Calculated properties

Crystal	Symmetry	System	Theory	Remark	Heat of formation [eV atom⁻¹]	lab value
Ag$_2$BrI	-	atomically thin sheet	rev-vdW-DF2	-	-0.37	-
orthorhombic BiSbS$_2$O$_2$	Cmcm, #63	-	MACE-MPA-0 (machine-learned potential)	-	-0.86	-
Er3Ni19B10	C2/m	-	r²SCAN	-	-0.45	-
inverse spinel magnesium thioindate	Imma, #74	-	r2SCAN+D3	-	-1.06	-
cubic BiSbP$_6$	P2$_1$3, #198	-	r²SCAN	-	0.09	-
hexagonal PtLi	P-6m2, #187	-	r²SCAN	-	-0.64	-
M'-yttrium orthotantalate	-	-	LDA	-	-3.63	formation enthalpy -2067 kJ/mol (M' monoclinic, powder, 298 K, oxide melt solution calorimetry with literature oxide enthalpies)
hexagonal Ni$_6$NbZr	P-6m2, #187	-	r²SCAN	-	-0.35	-
BaAgTeSe3	P21/m	-	r2SCAN+rVV10	-	-0.77	-
SrMgZnGa2	I-4m2	-	optB88-vdW	-	-0.45	-
orthorhombic AuPd$_5$Mg$_2$	Pbam, #55	-	r²SCAN	-	-0.49	-
hexagonal Cu$_3$CaB	P-6m2, #187	-	OFR2	doubtful: it includes the strain energy of another functional's geometry	0.14	-
monoclinic W$_4$B$_3$C$_3$	C2/m, #12	2 + 2 superlattice	PBEsol	-	0.25	-
Ce3OsI3	P21/m	-	r2SCAN+rVV10	-	-1.12	-
monoclinic ZnNaRbS$_2$	C2/c, #15	-	PET-OMat-S (machine-learned potential)	-	-1.02	-
tetragonal LaCaSi$_4$	I-4m2, #119	-	r²SCAN	-	-0.57	-
monoclinic NaFrSO$_4$	P2$_1$/m, #11	-	r²SCAN	-	-1.96	-
FePt3	P-6m2	-	r²SCAN	-	-0.17	FePt3 (Pm-3m): formation enthalpy -82.6 kJ/mol
hexagonal BiCs$_3$F$_8$	P6$_3$mc, #186	-	r²SCAN	-	-2.63	-
Sr5Y2Pd17	Cmm2	-	r²SCAN	-	-0.66	-
Mg4Pt4Si3	C2/c	-	r²SCAN	-	-0.84	-
half-Heusler IrMnSb	F-43m, #216	-	r²SCAN	-	-0.39	-
rhombohedral YbFr$_3$F$_6$	R-3m, #166	-	r²SCAN	-	-3.38	-
CoS	P63mc	-	r²SCAN	-	-0.49	CoS (P63/mmc): formation enthalpy -80.8 kJ/mol (298 K)
hexagonal Sn$_3$Au$_2$PdCa$_3$	P-62m, #189	-	r²SCAN	-	-0.80	-
trigonal Zr$_2$CH$_2$	P-3m1, #164	-	optB86b-vdW	-	-0.88	-
tetragonal AcCsTe$_4$	P4/nbm, #125	-	r2SCAN+rVV10	-	-1.22	-
triclinic Mo$_3$O$_5$	P-1, #2	-	HSE06	-	-1.72	-
monoclinic FeSc$_2$	C2/m, #12	-	r²SCAN	-	0.04	-
Ta2NbWC4	P4mm	-	r²SCAN	-	-0.49	-
monoclinic C$_{13}$H$_{13}$N	P2$_1$, #4	-	r2SCAN+rVV10	-	-0.05	-
rhombohedral ZrY$_3$N$_4$	R-3m, #166	-	r2SCAN+rVV10	-	-2.04	-